{"compound": "BeIn₂O₄", "space_group": "No. 62", "system": "pH: 7", "method": "a Pourbaix diagram (r2SCAN, with tabulated energies of ions and oxides)", "aqueous decomposition free energy ΔG_pbx at 1.23 V and pH 7 [eV atom⁻¹]": 0.06, "proportion of atoms other than O and H forming aqueous or gaseous species at 1.23 V and pH 7 [%]": 0.00, "Pilling–Bedworth ratio for the O-containing solids formed at pH 7 and 1.23 V": 1.8}
{"compound": "ErCuOS", "space_group": "No. 166", "system": "pH: 7", "method": "a Pourbaix diagram (r2SCAN, with tabulated energies of ions and oxides)", "aqueous decomposition free energy ΔG_pbx at 1.23 V and pH 7 [eV atom⁻¹]": 2.17, "proportion of atoms other than O and H forming aqueous or gaseous species at 1.23 V and pH 7 [%]": 67, "Pilling–Bedworth ratio for the O-containing solids formed at pH 7 and 1.23 V": 0.4}